- K5CuSbAs [R3m]: PET-MAD-S 1.6 (machine-learned potential) Hill shear modulus 9.63 GPa, aggregate Young's modulus Y (VRH) 24.72 GPa, elastic tensor component C11 35.95 GPa, elastic tensor component C12 14.99 GPa, elastic tensor component C13 4.95 GPa, elastic tensor component C33 49.89 GPa
- V2NiCu [Ama2]: DFT (r2SCAN) formation energy 0.02 eV per atom
- Ga20Nb4PO39N [P1]: DFT (r2SCAN) calculated electronic band gap 0.70 eV
- Pm-3m Ca3SnO(110) on P3121 Se(10-10): r2SCAN+rVV10 W_sep 1.94 J m-2, shortest interatomic distance across the interface 2.59 angstrom
- BaCu2P2 [I4/mmm], (100) facet, film thickness 7.9 Å: hybrid DFT (HSE06) work function 3.87 eV
- Be2SnGeAs4 [I-4], point defect Al_Sn, growth conditions giving the lowest defect formation energy: r2SCAN with HSE06 band edges defect formation enthalpy with the Fermi energy at midgap -0.21 eV
- TlBaAsS4 [P21/m]: r2SCAN+rVV10 zz component of the As electric-field-gradient tensor in its principal axis system 2.86 ×10²¹ V/m², asymmetry parameter η of the As EFG tensor 0.68, magnitude of the As quadrupole coupling constant 21.5 MHz, highest As NQR frequency 11.6 MHz
- Y3SnSb4 [Pm-3m]: DFT (PBEsol) (remark: doubtful) Hill shear modulus 27.86 GPa, aggregate Young's modulus Y (VRH) 72.64 GPa, Voigt-Reuss-Hill Poisson ratio ν_VRH 0.304, longitudinal sound velocity vl (polycrystalline) 3.981 km s⁻¹, polycrystalline transverse sound velocity 2.113 km s⁻¹, θD^el 228.8 K
- Sr2Rh3Cu [R-3m]: DFT (r2SCAN) occupation n_4d per Rh atom 8.6, barycentre of the filled part of the Rh 4d band referenced to the Fermi energy -2.07 eV, occupation n_3d per Cu atom 9.8, barycentre of the filled part of the Cu 3d band referenced to the Fermi energy -2.86 eV
- huntite-type yttrium aluminum borate, point defect Eu_Y: hybrid DFT (HSE06) (0/−1) defect level above the top of the valence band 4.03 eV, (0/−1) defect level below the bottom of the conduction band 3.33 eV
- CaPb2S3 [I4/mmm]: PET-OMAD-S (machine-learned potential) elastic tensor component C44 13.16 GPa, Voigt-Reuss-Hill Poisson ratio ν_VRH 0.290, longitudinal sound velocity vl (polycrystalline) 3.818 km s⁻¹, polycrystalline transverse sound velocity 2.075 km s⁻¹, θD^el 236.4 K
- V2CAs MAX phase: DFT (r2SCAN) Debye temperature θD 638 K; vs experimental value: Debye temperature = 444 K (211 MAX phase, calorimetric)
- rock salt holmium mononitride, p-type carriers: hybrid DFT (HSE06) thermopower at 600 K for a doping level of 1e+18 cm⁻³ 600 uV/K, thermopower at 600 K for a doping level of 1e+19 cm⁻³ 403 uV/K, thermopower at 600 K for a doping level of 1e+20 cm⁻³ 214 uV/K, thermopower at 600 K for a doping level of 1e+21 cm⁻³ 79 uV/K
- MgGeN2 [P3m1]: HSEsol calculated electronic band gap 1.40 eV; vs experimental value: MgGeN2 (Pna21): band gap = 4.28 eV (film, optical transmittance)
- Ga2V2O7 [C2/c], T = 300 K: r2SCAN+U lattice thermal conductivity 3.2 W/(m K), lattice thermal conductivity κ_pure of isotopically pure material 3.2 W/(m K), κ_lat (grain size 100 nm) 2.6 W/(m K), thermal diffusivity due to phonons 1.3 mm²/s, CV/V 2.57 MJ/(m³ K), anharmonic phonon line width in % of frequency (heat-capacity-weighted average) 3.8
- D019 Mg3Sn, 119Sn Mössbauer spectrum: DFT (r2SCAN) Sn Mössbauer isomer shift with respect to CaSnO3 or SnO2 2.10 mm/s, nuclear quadrupole splitting of Sn -0.16 mm/s, zz component of the Sn electric-field-gradient tensor in its principal axis system 1.93 ×10²¹ V/m², asymmetry parameter η of the Sn EFG tensor 0.00